With DFT-r2SCAN, we obtain for the ruthenium iridium phosphide RuIrP (space group P4/nmm) a ΔE_f of -0.42 eV/atom.
Calculations on antiperovskite Mn3PtN (space group Pm-3m) with DFT-r2SCAN yield a ΔE_f of -0.66 eV/atom.
With DFT-PBE, we obtain for intermetallic TiWTaAl (space group F-43m) (with the lattice vectors of TiWMoAl) a lowest optical phonon frequency at Γ (imaginary shown as negative) of 144.2 cm⁻¹.
Calculations on wurtzite-derived Zn3MoN4 with G0W0@r2SCAN yield a G0W0-corrected r2SCAN minimum direct band gap of 3.58 eV and a lowest direct bandgap relative to the fundamental bandgap (one-shot GW from r2SCAN) of 0.24 eV.
With r2SCAN+rVV10 with independent particles and HSE06's gap, at long wavelengths, we obtain for KGe3TaO9 (space group P-6c2) (gap: HSE06, wavelength: 589, thickness: 500) an independent-particle refractive index in the long-wavelength limit of 1.71 and a long-wavelength birefringence in the independent-particle approximation of 0.030.
With DFT-r2SCAN, we obtain for In(OH)3 (space group R3c) a crystallographic density D_x of 4.24 g/cm^3, a decomposition energy (negative if stable) of 43 meV atom⁻¹ and an E_coh per atom of 3.89 eV/atom. As measured, In(OH)3 (dzhalindite, Im-3) has a density of 4410 kg/m³.
With DFT-HSE06, we obtain for fergusonite LuNbO4 (space group C2/c) a computed band gap E_g of 5.22 eV.
With r2SCAN+U, we obtain for rhombohedral CrCl3 (space group R-3) (remark: the magnetic order is undecided) a largest atomic magnetic moment of 2.75 Bohr magnetons, a J_s of 0.37 T and a FM stabilisation energy against the most favourable competing order of 0.0 meV per magnetic atom. Experimentally, it has an ordered moment of 2.86 μB (single crystal, for Cr, 5.5 K, single-crystal neutron diffraction) and a saturation magnetisation of 0.39 T (BiI3 type).
With DFT-PBEsol, we obtain for TaMo2 (space group I4/mmm) a crystallographic density D_x of 12.89 g/cm^3, an avg. NN distance r_NN of 2.729 Å, a cell length a of 3.169 Å, a unit-cell edge length c of 9.565 Å and an average distance from the Mo site to its 10 nearest neighbors of 2.824 Å.
With r2SCAN+rVV10, we obtain for the lithium copper niobium bromide LiCuNbBr7 (space group P1) a computed band gap E_g of 0.60 eV.
Calculations on the tantalum vanadium niobium oxide TaVNb2O10 (space group Cm) (at 10 gigapascals) with DFT-r2SCAN yield a reciprocal of the direction-averaged inverse hole effective mass of 1.754 m_e.
Calculations on vanadium diantimonide (space group I4/mcm) with DFT (LDA) yield a mean atomic volume of 19.2 A^3/atom. When VSb2 (I4/mcm) is measured, the volume is 20.18 Å³/atom (293 K, diffraction).
With DFT-PBEsol, we obtain for D022 titanium trialuminide (at 9 gigapascals) a bulk resistivity at room temperature of 8.1 micro-ohm cm. Experimentally, TiAl3 (I4/mmm) has a resistivity of 20 μΩ cm (film, approximate value).
With DFT-PBE, we obtain for double perovskite Ba2ScSbO6 a magnetic moment per atom of 0.00 μ_B/atom.
With DFT-r2SCAN, we obtain for Ni3Te2S2 (space group R-3c) a mean atomic volume of 18.1 A^3/atom.
Calculations on the V_O (q = 0) defect (site 8 of 8) in Sn3GeO8 (space group Pmm2) (24-atom simulation cell) with HSE06@PBE yield a computed width of the largest electronic gap close to E_F of 2.169 eV and a computed E_LUMO − E_HOMO of 2.169 eV.
Calculations on perovskite manganese titanate with r2SCAN+U yield a magnetic moment per atom of 0.00 μ_B/atom.
With r2SCAN+rVV10, we obtain for the cesium thallium yttrium bromide Cs2TlYBr6 (space group Fm-3m) a ΔE_f of -1.88 eV/atom.
Calculations on TaSi2C3 (space group P3m1) with DFT-r2SCAN yield a mean atomic volume of 11.6 A^3/atom.
With DFT-PBEsol, we obtain for the titanium nickel phosphide TiNi3P2 (space group Pmn21) a magnetic moment per atom of 0.00 μ_B/atom.
Calculations on Cu3Au-type Mg3In with DFT-r2SCAN yield a total solar absorptance of a smooth, flat surface of 16 %, a localized surface plasmon resonance quality factor −ε_1/ε_2 at 532 nm of 1.44, a reflectivity at 532 nm of 79 %, a visible light transmission (VLT) at 10 nm film thickness of 19 % and a reflectance difference between polarizations at 532 nm of 0 points.
Calculations on the rubidium calcium hydride Rb2CaH4 (space group I4/mmm) (temperature: 600, bands: hse06, doping: 21) with Boltzmann transport with scattering in proportion to the density of states (r2SCAN's bands fitted to HSE06's, with spin-orbit coupling) yield a Seebeck coefficient α with DOS-proportional scattering at an n-type doping level of 10²¹ cm⁻³ and 600 K of -60 uV/K and a thermoelectric power for 10²¹ holes/cm³ at 600 K assuming a relaxation time inversely proportional to the density of states of 152 uV/K.
Calculations on Al2PSb (space group P3m1) with DFT-PBEsol yield a lowest optical phonon frequency at Γ (imaginary shown as negative) of 62.57 cm⁻¹ and a κ_L perpendicular to c at 300 K of 29.35 W/mK.
Calculations on C-face 3C-SiC(111) terminated with 2/3 H and 1/3 Cl under +2% strain with DFT-PBEsol yield an energy of grafting of 0.289 eV per site.